compound, space group, system, theory, result, measured
delafossite CuScO2, R-3m, temperature: 300, Boltzmann equation in r2SCAN, r²SCAN-calculated mean κph at 300 K 22.9 W m-1 K-1, -
NaZnSb, P63mc, -, Boltzmann equation in r2SCAN, "r²SCAN-calculated mean κph at 300 K 2.09 W m-1 K-1; ratio of largest to smallest principal lattice thermal conductivity at 300 K from the phonon Boltzmann equation at the r²SCAN level 1.03; smallest principal value of the lattice thermal conductivity tensor at 300 K from the Boltzmann transport equation with r²SCAN 2.05 W m-1 K-1; mean ratio of phonon line width to phonon frequency at 300 K (DFT-BTE, r2SCAN) 2.4 %", "NaZnSb (P4/nmm): thermal conductivity 1.5 W/(m K) (polycrystal, 100% dense, 295 K, less the electrons' part, total less Wiedemann-Franz part)"
CuRhO2, P6_3/mmc, temperature: 300, Boltzmann equation in r2SCAN, r²SCAN-calculated mean κph at 300 K 85.3 W m-1 K-1, -